DFT results

MoO2 (−101) covered by Bi (0001); r2SCAN+rVV10; work of separation 0.41 J/m²; work of adhesion (at most twice the metal's surface energy) 0.41 J/m²; contact angle 72 degrees; spacing 2.43 Å
In0.0625Al0.9375As0.6875P0.3125/GaAs heterojunction, (001) orientation, at the in-plane lattice constant of GaAs; HSE06 with spin–orbit coupling; electron barrier from the first layer into the second -0.025 eV; hole barrier from the first layer into the second -0.630 eV; calculated first layer's gap 1.959 eV; calculated second layer's gap 1.304 eV
CuNb3O8 (space group P2_1/c); RPBE; lattice constant a 7.771 Å; lattice constant b 5.094 Å; lattice constant c 15.724 Å; cell angle β 106.45 degrees [measured: a = 7.536 Å (powder X-ray diffraction, on the paper's own axes)]
Cs2KFeCl6 (space group Fm-3m); r2SCAN+U+rVV10; mean Bader charge (Cs) 0.89 e; mean Bader charge (K) 0.84 e; mean Bader charge (Fe) 1.72 e; mean Bader charge (Cl) -0.72 e
Sb2Te2S (space group R-3m), interstitial H; HSE06; transition level above valence band (+1/0) 0.46 eV; transition level below conduction band (+1/0) 0.00 eV
K2Na2Eu4Nb2O13 (space group C2/c), 151Eu Mössbauer parameters; r²SCAN; mean isomer shift against EuF3 1.0 mm/s
Ba3Ir2Zn (space group P21/c); r²SCAN; energy of formation -0.28 eV per atom
Na2Li2HfO4 (space group P-1); r²SCAN; lattice constant a 3.188 Å; lattice constant b 5.678 Å; lattice constant c 6.349 Å; density 4.731 g/cm³; mean distance to the nearest neighbour 2.039 Å; mean distance from Hf to its 6 nearest neighbours 2.101 Å
LaF3 (lanthanum(III) fluoride) (space group P6_3/mmc), n-type carriers; HSE06 with spin–orbit coupling (remark: The electrons are so heavy that they may hop rather than move in bands, which the calculation assumes); Seebeck coefficient at 900 K (doping 1e+18 per cm³) -919 μV/K
YSc5Rh6 (space group Cmmm); r²SCAN; permittivity at 633 nm (ε1) -5.9; permittivity at 633 nm (ε2) 11
HfGeO4 (hafnium germanate) (space group I4_1/a); HSE06; net moment 0.00 μB per atom
SrBi2HfO6 (space group R3), pressure: 9 GPa; r²SCAN; lowest optical phonon at the zone centre (negative if imaginary) 93.56 cm⁻¹
MnIrPd6 (space group Fm-3m), 193Ir Mössbauer parameters; r²SCAN; isomer shift against Ir metal (Ir) 0.17 mm/s
crystalline Nb3MoC4 electrode on HfO2; r²SCAN (remark: a learned potential made the glass; this method failed its lab check); effective work function 4.227 eV
K3SiSe3 (space group C2/m); r2SCAN+rVV10 shifted to the HSE06 gap; refractive index at long wavelengths 2.04; electronic permittivity 4.15; refractive index at 589 nm 2.13; birefringence at long wavelengths 0.081; birefringence at 589 nm 0.090; Abbe number 15
Co3Ni4Ga5 (space group Pmm2), neutral cobalt vacancy (V_Co); r²SCAN; change of the net moment by a vacancy -1.91 μB
YScRhIr (space group F-43m); r²SCAN; colour CIELAB (L*) 76; colour CIELAB (a*) 6; colour CIELAB (b*) 23; colour CIELAB (C*) 24
Mg4Ag4Bi3Sb (space group I4mm); rMS-RPBEl; calculated band gap 0.00 eV
Sr4Ag3Sn (space group Pmm2); r²SCAN; volume 32.6 Å³ per atom
Mn2Al (space group I4/mmm); PBEsol+DMFT at 600 K with a fixed double counting, paramagnetic; paramagnet's gap by DMFT 0.0 eV; largest instantaneous local moment along one axis by DMFT 3.08 μB; lasting local moment by DMFT 2.65 μB
C10H22Br2N2 (space group C2/c); r2SCAN+rVV10; volume 9.1 Å³ per atom
CaAl2As2 (space group R-3m), 300 K; r²SCAN; lattice thermal conductivity 14 W/(m K); isotopically pure lattice thermal conductivity 14 W/(m K); lattice thermal conductivity in 100 nm grains 8.9 W/(m K); lattice thermal diffusivity 8.6 mm²/s; isochoric heat capacity 1.62 MJ/(m³ K); heat capacity weighted anharmonic linewidth percent of frequency 0.76
NdPdSb (space group P6_3/mmc); r²SCAN; states at the Fermi level per eV per atom of its element (Nd 5d) 0.70; states at the Fermi level per eV per atom of its element (Pd 4d) 0.098; states at the Fermi level per eV per atom of its element (Sb 5s) 0.006; states at the Fermi level per eV per atom of its element (Sb 5p) 0.069
Ag3B6O10I (space group Pnma); r²SCAN; energy above hull 0.0 meV/atom; cohesive energy 5.78 eV/atom; density 4.26 g/cm³; formation energy with spin-orbit coupling -2.009 eV/atom
Zr5NiSb3 (space group P6_3/mcm); GGA-PBEsol; density of states within about 0.4 eV of the Fermi level 0.663 states/eV per atom
C3FN (space group P2_1/m); HSE06+D3; lowest optical phonon at the zone centre (negative if imaginary) 43.29 cm⁻¹
HfTiMoZn (space group F-43m); PET-OMat-S (machine-learned potential); energy of formation -0.11 eV per atom
Ba2BiCoO5 (space group Ama2); r2SCAN+U; energy of formation -2.09 eV per atom
Fe8Au (space group Immm), FM; MS-PBEl (remark: doubtful: it includes the strain energy of another functional's geometry); energy of formation 0.03 eV per atom
Mn4Ni4GeSi3 (space group Pm); r²SCAN; electrons per atom (filled shells, Ge 4p) 3.3; band centre from the Fermi level (filled shells, Ge 4p) -4.22 eV; electrons per atom (filled shells, Si 3p) 3.3; band centre from the Fermi level (filled shells, Si 3p) -4.35 eV
TiCr2CN2 (space group P3m1); PET-OMat-S (machine-learned potential); energy of formation -0.63 eV per atom
Lu4Rh7Ge6 (space group Im-3m); r²SCAN; states at the Fermi level per eV per atom of its element (Lu 5d) 0.47; states at the Fermi level per eV per atom of its element (Lu 4f) 0.002; states at the Fermi level per eV per atom of its element (Rh 4d) 0.43; states at the Fermi level per eV per atom of its element (Ge 4s) 0.028; states at the Fermi level per eV per atom of its element (Ge 4p) 0.27